DFT results

We ran MACE-MPA-0 (machine-learned potential) on tetragonal BaMgCoGa₂ (P4/mmm) and found that its cell volume per atom is 22.5 Å³/atom.

When a neutral Pd vacancy (next to 11 Au and 1 Pd) in Pd3Au8 (C2/m) (33-atom cell, Au-rich) is calculated with HSE (remark: doubtful: it includes the strain energy of another functional's geometry), the formation energy E_f is 0.62 eV.

We ran r2SCAN with spin–orbit coupling on conduction electrons in tetragonal AgAuGa₂Te₄ (I4̄) (remark: The undoped crystal's own electrons and holes change the coefficient by 10 μV/K or more up to 10¹⁸ per cm³ at 600 K and up to 10¹⁸ at 900 K, and the second set's often at heavier doping and lower temperature too. Those values hang on the gap, and on giving electrons and holes the same relaxation time. r2SCAN usually makes a gap too narrow. HSE06 gives these bands a gap of 0.58 eV) and found that its maximum power factor divided by relaxation time at 600 K with a Seebeck coefficient magnitude of at least 100 μV/K is 1.9 ×10¹⁰ W/(m K² s).

We ran PET-OMat-S (machine-learned potential) on orthorhombic Cd₂FeHgTe₄ (Pmm2) and found that its cell volume per atom is 34.4 Å³/atom.

When the zinc selenide (100)/lanthanum yttrium oxide (100) interface is calculated with r2SCAN+rVV10 with HSE06 band edges, the VBO (ZnSe relative to LaYO₃) is 2.03 eV and the CBO (ZnSe relative to LaYO₃) is -1.99 eV.

We ran DFT-LDA on tetragonal CrRuIr₂ (P4/mmm) and found that its net magnetization is 0.20 Bohr magnetons per atom.

We ran r2SCAN+rVV10 on orthorhombic Ba₂BiFeS₅ (Pnma) (300 K) and found that its median phonon MFP for thermal transport is 34 nm, its v_median of heat-carrying phonons is 1.9 km/s and its median relaxation time of heat-carrying phonons is 18 ps.

When Si on Al's site in Al2Se3 (Cc) (site 4a at 0.16 0.4 0.49) is calculated with r2SCAN with HSE06 band edges, the charge-state transition level (+1/−1) referenced to the VBM is 1.69 eV and the charge-state transition level (+1/−1) under the CBM is 1.21 eV.

We ran r2SCAN+rVV10 on orthorhombic BaPdCl₄ (Pbcn) and found that its elastic modulus c44 is 11.7 GPa, its elastic modulus c55 is 14.3 GPa and its elastic modulus c66 is 7.7 GPa.

We ran r²SCAN on trigonal BiScTeO₆ (P3̄1c) and found that its average Bader volume per Bi atom is 18.1 Å3, its average Bader volume per Sc atom is 8.4 Å3, its average Bader volume per Te atom is 8.5 Å3 and its average Bader volume per O atom is 14.4 Å3.

When the tin disulfide (0001)/BaAgSb(0001) interface is calculated with r2SCAN+rVV10 with HSE06 band edges, the VBO (SnS₂ relative to BaAgSb) is -2.47 eV and the CBO (SnS₂ relative to BaAgSb) is -0.539 eV.

We ran GGA-PBEsol on rhombohedral LaAlS₃ (R3̄c) (remark: doubtful: the cell is unstable against strain in DFT) and found that its second-order elastic constant C44 is 9.39 GPa, its Voigt-Reuss-Hill Poisson ratio ν_VRH is 0.409, its speed of sound (longitudinal, polycrystalline) is 5.041 km/s, its isotropic aggregate VS is 1.977 km/s and its Debye temperature ΘD from the average sound velocity is 246.1 K.

When Ba2MnO3 (C2/c) (at 300 K) is calculated with r2SCAN+U, the median phonon MFP for thermal transport is 31 nm, the v_median of heat-carrying phonons is 2.3 km/s and the median relaxation time of heat-carrying phonons is 8.7 ps.

When tetragonal Ba₂OF₂ (P4₂/mcm) is calculated with r²SCAN, the elastic modulus c11 is 54.6 GPa, the elastic modulus c12 is 19.5 GPa, the elastic modulus c13 is 17.2 GPa, the elastic modulus c33 is 76.7 GPa, the elastic modulus c44 is 7.4 GPa and the elastic modulus c66 is 12.3 GPa.

When trigonal CsFeIrO₆ (P312) is calculated with r2SCAN+U, the largest sphere-integrated spin magnetic moment is 3.81 Bohr magnetons.

We ran r2SCAN+rVV10 on Tl2TeI4Cl2 (C2/m) and found that its E_f is -0.61 eV/atom.

We ran r²SCAN on orthorhombic Zr₃GeAs₂ (Immm) and found that its plasma frequency is 5.04 eV, its Fermi-surface rms average of vF is 6.61 ×10⁵ m/s, its bulk resistivity × electron mean free path is 13.2 ×10⁻¹⁶ Ω m², its minimum unscreened plasma frequency is 4.80 eV, its ωp,max is 5.35 eV and its resistivity–mean free path product along the best axis is 12.4 ×10⁻¹⁶ Ω m².

When orthorhombic TlCaHfF₇ (Cmcm) is calculated with r²SCAN, the occupation n_2p per F atom is 5.6 and the occupied F 2p band centre relative to the VBM is -2.30 eV.

When CaAgSnTe3 (P21/m) is calculated with r2SCAN+rVV10, the ρλ along the worst axis is 109 ×10⁻¹⁶ Ω m².

When monoclinic YNi₂Te₃ (P2₁/m) is calculated with r²SCAN, the 450 nm reflectance is 32 %, the 550 nm reflectance is 33 %, the 633 nm reflectance is 30 % and the 650 nm reflectance is 30 %.

We ran r2SCAN+rVV10 on Cmce CoGe2(201) on R3m MoS2(0001) (remark: this method failed a lab check: work of separation) and found that its W_sep is 0.74 J m-2.

When rutile SnO2 (P42/mnm) (+1.2% biaxial strain in the (110) plane) is calculated with GGA-PBEsol, the computed Eg (direct) is 0.687 eV. As measured, unstrained SnO2 (P42/mnm) has a band gap of 3.6 eV (300 K, optical).

When a silver(111) contact to Ca₂ZnN₂(001) is calculated with r2SCAN+rVV10 with HSE06 band edges (remark: this method failed a lab check: a barrier's change between two metals on one substrate), the electron Schottky barrier is 1.16 eV and the hole Schottky barrier is 0.44 eV.

We ran r²SCAN on tetragonal NbAu₃Zn₂ (P4/mmm) and found that its average Bader volume per Nb atom is 14.4 Å3, its average Bader volume per Au atom is 20.0 Å3 and its average Bader volume per Zn atom is 11.6 Å3.

We ran r²SCAN on rhombohedral AgAl (R3̄m) and found that its interband contribution to ε2 at 0.5 eV is 107, its interband contribution to ε2 at 0.75 eV is 60, its interband contribution to ε2 at 1 eV is 54, its interband contribution to ε2 at 1.25 eV is 49, its interband contribution to ε2 at 1.5 eV is 40 and its interband contribution to ε2 at 2 eV is 20.

When orthorhombic CsSrCrF₆ (Imma) is calculated with HSE, the largest magnitude of the magnetisation integrated over one Cr-centred atomic sphere is 2.42 Bohr magnetons.

We ran r2SCAN+U on MgFeF5 (P21/c) and found that its elastic modulus c11 is 89.1 GPa, its elastic modulus c12 is 54.9 GPa, its elastic modulus c13 is 29.6 GPa, its elastic modulus c22 is 138 GPa, its elastic modulus c23 is 41.4 GPa and its elastic modulus c33 is 117 GPa.

We ran HSE on TlAuBr6 (P-1) and found that its computed energy band gap is 2.00 eV.

We ran r²SCAN on tetragonal ScB₄ (P4/mbm) and found that its root mean square Fermi velocity is 5.78 10⁵ m/s, its a-axis plasma frequency is 2.77 eV, its plasma frequency along the b axis is 2.77 eV and its plasma frequency for light polarized along c is 4.08 eV.

We ran r2SCAN with spin–orbit coupling on hexagonal BaZnOTe (P6₃mc) and found that its VB spin splitting is 0.00 meV, its spin-orbit-induced spin splitting in the conduction band is 6 meV and its conduction-band spin-splitting coefficient α is 0.37 eV Å.

When monoclinic Y₃Te₂Se₂ (C2/m) is calculated with Eliashberg theory (on r2SCAN's linear response, with PBEsol's spin-orbit correction), the Sommerfeld coefficient γ (r2SCAN, SOC-corrected where applicable) is 5.85 mJ/(mol K²), the anisotropic Migdal–Eliashberg critical temperature Tc (r²SCAN, SOC-corrected where applicable) is 0.0 K, the electron-phonon coupling strength is 0.27, the isotropic Eliashberg Tc (r2SCAN, SOC-corrected where applicable) is 0.0 K, the λ⟨ω²⟩ (r2SCAN, with any SOC correction) is 65 meV² and the logarithmic average phonon frequency ω_log is 13.3 meV.

We ran r²SCAN on hexagonal Am(CO₃)F (P6̄2m) and found that its volume magnetization μ0M is 0.33 T.